formula & symmetry & case & functional & remark & result & experimental value \\
\hline
AlSiTe3(0001) & P-31m & - & r²SCAN+rVV10 & - & surface ionization energy 5.60 eV & - \\
AlxGa1−xN (x = 0.8125)/InxAl1−xN (x = 0.0625) interface grown on AlN(0001) & - & - & HSE06+SOC & this method failed a lab check: barrier for holes & hole barrier from the first layer into the second -0.112 eV & - \\
ZrSe2 & R-3m & - & rev-vdW-DF2 & - & volume 26.0 Å³/atom & - \\
Sb7Te(10-14) & R-3m & - & r²SCAN+rVV10 & - & work function 4.37 eV & - \\
TbY3S6 & P2_1/m & - & DFT-r2SCAN & - & electron mass (along b) 0.43 m_e; electron mass (normal to the ab plane) 0.95 m_e; electron mass (along a) 2.0 m_e & - \\
Sr2LaCu2GaO7 & Ima2 & - & DFT-r2SCAN & - & shear modulus 60.1 GPa; Young's modulus 155 GPa; Poisson ratio 0.29; density 5.91 g/cm³; hydrostatic bulk modulus 124 GPa; universal anisotropy index 0.09 & - \\
cuspidine-type Pr4Ga2O9 & - & praseodymium vacancy (VPr), on the 4e position, fractional coordinates 0.17, 0.62, 0.57 & r²SCAN with HSE06 band edges & further charges may be stable & unpaired electrons outside 4f shells (charge +2) 1; unpaired electrons outside 4f shells (charge +1) 0.00; unpaired electrons outside 4f shells (charge 0) 1; unpaired electrons outside 4f shells (charge -1) 0.00; unpaired electrons outside 4f shells (charge -3) 0.00 & - \\
Th3N4 & R-3m & - & PBE0 & - & volume 16.8 Å³/atom & volume 16.94 Å³/atom (diffraction) \\
RhCu3Al3 & R3m & - & DFT-r2SCAN & - & density 6.586 g/cm³; mean distance to the nearest neighbour 2.528 Å; lattice constant a 2.756 Å; lattice constant c 43.07 Å; mean distance from the Rh site to its 12 nearest neighbours 2.663 Å & - \\
TlAgBaI4 & P2_1/m & - & r²SCAN+rVV10 & - & energy of formation -1.15 eV/atom & - \\
YZr & Pmmn & - & DFT-r2SCAN & - & energy of formation 0.09 eV/atom & - \\
FrCuPuTe3 & Cmcm & - & r²SCAN+rVV10 & - & field gradient Vzz (Fr) 11.9 ×10²¹ V/m²; field gradient's asymmetry (Fr) 0.70; field gradient Vzz (Cu) -0.127 ×10²¹ V/m²; field gradient's asymmetry (Cu) 0.72; quadrupole coupling size (Cu) 0.675 MHz; highest NQR line (Cu) 0.366 MHz & - \\
WC-type NbN & - & absolute temperature 600 K & DFT-r2SCAN & - & frequency below which heat is carried (50%) 161 cm-1; frequency below which heat is carried (90%) 262 cm-1 & - \\
K2FeNp3O12 & P-1 & - & r²SCAN+U & - & field gradient Vzz (K) -0.57 ×10²¹ V/m²; field gradient's asymmetry (K) 0.85; quadrupole coupling size (K) 0.826 MHz; highest NQR line (K) 0.460 MHz; field gradient Vzz (Fe) 3.30 ×10²¹ V/m²; field gradient's asymmetry (Fe) 0.49 & - \\
ordered Ba0.75Sr0.25O & Pm-3m & - & DFT-r2SCAN & - & mean Bader charge (Ba) 1.47 e; mean Bader charge (Sr) 1.56 e; mean Bader charge (O) -1.49 e & - \\
Sb2Te3 & P-3m1 & - & r²SCAN+rVV10 & - & nearest neighbours (Sb–Te) 3.00 Å & - \\
Au2SnSb & P-6m2 & - & G0W0@r²SCAN & - & lifetime of electrons at 2 eV by G0W0 11.3 fs; inelastic mean free path of electrons at 2 eV by G0W0 13.5 nm; inelastic mean free path of electrons at 5 eV by G0W0 1.9 nm; lifetime of holes at 2 eV by G0W0 9.4 fs; inelastic mean free path of holes at 2 eV by G0W0 7.3 nm & - \\
LaRuRhGa2 & I-4m2 & - & DFT-r2SCAN & - & plasma energy (a) 2.3 eV; plasma energy (c) 2.7 eV & - \\
Mg2MnRh5B2 & P4/mbm & - & DFT-r2SCAN & - & elastic constant (C11) 269 GPa; elastic constant (C12) 141 GPa; elastic constant (C13) 111 GPa; elastic constant (C33) 370 GPa; elastic constant (C44) 92.3 GPa; elastic constant (C66) 83.1 GPa & - \\
VNiRhIr & Pmmm & - & DFT-r2SCAN & - & nearest neighbours (Ni–Rh) 2.60 Å; nearest neighbours (V–Ir) 2.60 Å & - \\
Na3AuIn2 & Fd-3m & - & DFT-r2SCAN & metallic, and in good metals electrons carry most of the heat & electronic thermal conductivity by Wiedemann Franz at 300 K 9.7 W/(m K); bulk over shear modulus 2.04; longitudinal sound speed 3.03 km/s; transverse sound speed 1.65 km/s; mean sound speed 1.84 km/s; Debye temperature 186 K; minimum lattice thermal conductivity 0.40 W/(m K) & - \\
K2CsOBr & P4/mmm & - & DFT-r2SCAN & - & bulk modulus 20 GPa & - \\
BaBe(PO4)F & Cc & - & DFT-r2SCAN & - & static permittivity 10.1 & - \\
Na3Fe2(PO4)3 & C2/c & - & DFT-HSE06 & - & computed band gap 3.93 eV & - \\